Simulation summary

We ran HSE06 on AgI-IV and found that its calculated E_gap is 2.38 eV. In experiments on AgI (P63mc), the band gap is 2.8 eV. We ran HSE06 on CaSiN2 in No. 92 and found that its calculated E_gap is 4.35 eV. When CaSiN2 (Pbca) is measured, the optical gap is 4.5 eV (at an unstated temperature, by diffuse reflectance). When BaCaF6 in P2/m is calculated with HSE06, the calculated E_gap is 2.25 eV. When AlGa2P2As in No. 44 is calculated with r2SCAN, the calculated E_gap is 1.82 eV. We ran PBE on Hf3SnO8 in No. 115 and found that its calculated E_gap is 2.63 eV. We ran r²SCAN+rVV10 on MnTh2N2 in No. 139 and found that its calculated E_gap is 0.00 eV. We ran HSE06 on BaSn2O5 in No. 65 and found that its calculated E_gap is 2.35 eV. When GaBP2 in No. 115 ((001) plane strained biaxially by -0.5%) is calculated with B3PW91, the calculated E_gap is 1.45 eV. We ran HSE06 on Bi2TeSe2 in R-3m and found that its calculated E_gap is 0.36 eV. Experimentally, Bi2TeSe2 (alloy, R-3m) has a band gap of 0.25 eV (ARPES at 10-80 K). We ran PBE on ordered ZnSe0.5Te0.5 in No. 156 and found that its calculated E_gap is 0.48 eV. Experiment gives ZnSe0.5Te0.5 (alloy, F-43m) a band gap of 2.12 eV. We ran HSE06+SOC on zinc-blende Si0.5Ge0.5 and found that its calculated E_gap is 1.03 eV. In experiments on Si0.5Ge0.5 (alloy, amorphous), the optical gap is 1.43 eV (film, hydrogenated a-Si,Ge:H, about 50 at.% Ge, magnetron sputtered, Tauc plot). When fluorite-type PbF2 (10 GPa) is calculated with PBE0@PBE, the calculated E_gap is 6.29 eV. Measurements on PbF2 (cubic, Fm-3m) at ambient pressure find a band gap of 5.0 eV. When Al2HfO4Cl2 in I4/mmm is calculated with HSE06, the calculated E_gap is 3.26 eV. When BN in No. 216 (-3% biaxial (110) strain at constant perpendicular cell length) is calculated with GW (G0W0@PBE), the calculated E_gap is 5.79 eV. Experimentally, unstrained BN (zincblende, F-43m) has a band gap of 6.4 eV (300 K). We ran HSE06 on Na6Si2O7 in No. 1 and found that its calculated E_gap is 4.81 eV. When Al3P2N in P3m1 is calculated with LDA (remark: doubtful: the gap is so narrow that the bands may be crossed or inverted), the calculated E_gap is 0.05 eV. When Na3Y(BO3)2 in No. 14 is calculated with GW (G0W0@r²SCAN), the calculated E_gap is 6.69 eV. When Ag2SrSnS4 in No. 23 is calculated with HSE06, the calculated E_gap is 1.11 eV. We ran PBEsol+D3 on Pb2CGe in No. 156 and found that its calculated E_gap is 0.00 eV. When γ-TiAl in No. 123 (-1% [110] uniaxial strain) is calculated with LDA, the calculated E_gap is 0.00 eV. As measured, unstrained TiAl (phase not stated) has a band gap of 0 eV (metallic, no gap). When Li2BaSi2N4 in No. 10 is calculated with HSE06, the calculated E_gap is 3.74 eV. When ordered PbBr0.5Cl1.5 in No. 160 is calculated with r2SCAN, the calculated E_gap is 3.58 eV. We ran GW (G0W0@PBE) on K2NaCl3 in No. 164 (+2.4% biaxial (0001) strain at constant perpendicular cell length) and found that its calculated E_gap is 7.71 eV. We ran GW (G0W0@HSE06) on wurtzite MgTe in P63mc and found that its calculated E_gap is 4.21 eV. In the lab, MgTe (P63mc) shows a band gap of 3.49 eV (β, wurtzite, direct). When LiVO2 in No. 8 is calculated with PBE, the calculated E_gap is 0.81 eV. We ran rVV10 on Cu2Al3 in No. 164 and found that its calculated E_gap is 0.00 eV. When LiNbO2 in No. 194 ((0001) plane strained biaxially by -1.5%) is calculated with HSE06@PBE, the calculated E_gap is 2.54 eV. We ran r²SCAN+rVV10 on Ra2PI in R-3m and found that its calculated E_gap is 1.46 eV. We ran PBE on CeB2 in P6/mmm and found that its calculated E_gap is 0.00 eV. When Lu2OSe2 in P21/c is calculated with HSE06, the calculated E_gap is 3.06 eV. When CsScP2O7 in No. 160 is calculated with HSE06, the calculated E_gap is 6.29 eV. We ran PBE0 on TaNbAs2 in Imm2 (+2.4% biaxial strain in the (100) plane) and found that its calculated E_gap is 0.00 eV.